Simulation summary

Q: What does r2SCAN+rVV10 give for ReHgO4 (P2_1/c)?
A: The calculated lowest direct bandgap is 2.94 eV and the bandgap calculated with spin–orbit coupling (SOC) is 2.91 eV.

Task: estimate the HSE06 result for AuCs4BrF2 (I4/mmm).
Answer: calculated lowest direct bandgap 3.54 eV, bandgap calculated with spin–orbit coupling (SOC) 3.23 eV and calculated lowest direct energy gap with spin–orbit effects 3.23 eV

Q: What does HSE06 give for CeCsF5 (P2_1/c)?
A: The calculated lowest direct bandgap is 4.53 eV and the bandgap calculated with spin–orbit coupling (SOC) is 4.39 eV.

Task: estimate the HSE06 result for Mo2VS4 (C2/c).
Answer: calculated lowest direct bandgap 1.12 eV

Task: estimate the HSE06 result for LiY4AgO8 (Cmmm).
Answer: calculated lowest direct bandgap 2.78 eV and bandgap calculated with spin–orbit coupling (SOC) 2.66 eV

Task: estimate the HSE06 result for Fe2PbF8 (I-42m).
Answer: calculated lowest direct bandgap 4.23 eV and bandgap calculated with spin–orbit coupling (SOC) 4.16 eV

Q: What does HSE06 give for Er2O2Se (P-3m1) (remark: 4f levels left out)?
A: The calculated lowest direct bandgap is 3.23 eV.

Q: What does r2SCAN give for LiSrCuSiS4 (Pc)?
A: The calculated lowest direct bandgap is 2.76 eV.

Task: estimate the r2SCAN+rVV10 result for C12H9Cl3N2Sn (P-1).
Answer: calculated lowest direct bandgap 1.88 eV and bandgap calculated with spin–orbit coupling (SOC) 1.85 eV

Q: What does HSE06 give for BaSrTi2N4 (P4mm)?
A: The calculated lowest direct bandgap is 1.98 eV and the bandgap calculated with spin–orbit coupling (SOC) is 1.83 eV.

Task: estimate the HSE06 with spin-orbit coupling result for alpha-PbCsCl3 (geometry optimized at the r²SCAN+rVV10 level).
Answer: calculated lowest direct bandgap 1.36 eV

Task: estimate the r2SCAN+rVV10 result for AlRb3S3 (C2/m).
Answer: calculated lowest direct bandgap 3.24 eV

Q: What does HSE06 give for C14H16Cl2PtS2 (P-1)?
A: The calculated lowest direct bandgap is 3.95 eV, the bandgap calculated with spin–orbit coupling (SOC) is 3.78 eV and the calculated lowest direct energy gap with spin–orbit effects is 3.80 eV.

Task: estimate the r2SCAN+rVV10 result for YZrAsS5 (P21).
Answer: calculated lowest direct bandgap 1.48 eV

Task: estimate the r2SCAN result for CrVO4-type GaPO4 (Cmcm).
Answer: calculated lowest direct bandgap 4.35 eV
As measured, GaPO4 (P3121) has a band gap of 7.1 eV.

Q: What does HSE06 give for UTl2Cl6 (C2/m)?
A: The calculated lowest direct bandgap is 3.22 eV.

Q: What does PBE0 give for CoCa2O4 (Fddd)?
A: The calculated lowest direct bandgap is 3.67 eV, the theoretical density is 3.44 g/cm³ and the E_hull (compound itself excluded from the hull) is 53 meV per atom.

Q: What does HSE06 give for Al2CoF9 (C2/m)?
A: The calculated lowest direct bandgap is 3.96 eV.

Task: estimate the HSE06 result for TaK2Br6 (P2_1/c).
Answer: calculated lowest direct bandgap 1.33 eV

Q: What does HSE06 give for C13H14N3O4P (C2)?
A: The calculated lowest direct bandgap is 3.33 eV and the bandgap calculated with spin–orbit coupling (SOC) is 3.33 eV.

Q: What does HSE06 give for Cr2BiNaO8 (I-4m2)?
A: The calculated lowest direct bandgap is 3.72 eV, the bandgap calculated with spin–orbit coupling (SOC) is 3.39 eV and the calculated lowest direct energy gap with spin–orbit effects is 3.58 eV.

Task: estimate the r2SCAN result for Cs3Ca2PuO6 (C2/m).
Answer: calculated lowest direct bandgap 1.08 eV and bandgap calculated with spin–orbit coupling (SOC) 0.96 eV

Q: What does GW (G0W0@r2SCAN) give for AgP2 (P21/c)?
A: The calculated lowest direct bandgap is 1.24 eV, the QP weight at the VBM is 0.77, the Z factor at the conduction band edge is 0.78, the bandgap calculated with spin–orbit coupling (SOC) is 1.14 eV and the calculated lowest direct energy gap with spin–orbit effects is 1.24 eV.

Q: What does r2SCAN0 give for chalcopyrite AlAgS2 (I-42d)?
A: The calculated lowest direct bandgap is 4.25 eV.
Measurements on it find a band gap of 3.13 eV (chalcopyrite).

Q: What does HSE06 give for SrH2O (P2_1/m)?
A: The calculated lowest direct bandgap is 4.56 eV.

Task: estimate the HSE06 result for ULi2Cl6 (P-31c).
Answer: calculated lowest direct bandgap 3.20 eV

Task: estimate the HSE06 result for HfGeTe3 (Pnma).
Answer: calculated lowest direct bandgap 0.59 eV

Q: What does HSE06 give for CrHo2O6 (C2/c) (remark: 4f levels left out)?
A: The calculated lowest direct bandgap is 3.05 eV.

Q: What does r2SCAN give for BiLaCaSrO6 (P-4n2)?
A: The calculated lowest direct bandgap is 3.05 eV and the bandgap calculated with spin–orbit coupling (SOC) is 3.08 eV.

Q: What does HSE06 give for BaSe2 (Cm)?
A: The calculated lowest direct bandgap is 2.01 eV and the bandgap calculated with spin–orbit coupling (SOC) is 1.97 eV.

Q: What does HSE06 give for NiFeP2O8 (P2_1/m)?
A: The calculated lowest direct bandgap is 1.47 eV.

Q: What does HSE06 give for Sn2SeS (R3m)?
A: The calculated lowest direct bandgap is 1.19 eV, the bandgap calculated with spin–orbit coupling (SOC) is 0.10 eV and the calculated lowest direct energy gap with spin–orbit effects is 1.05 eV.